Ti3AlC2 (P63/mmc, powder, along c, 298 to 1073 K) by measurement -> linear thermal expansion coefficient 11.1 10⁻⁶/K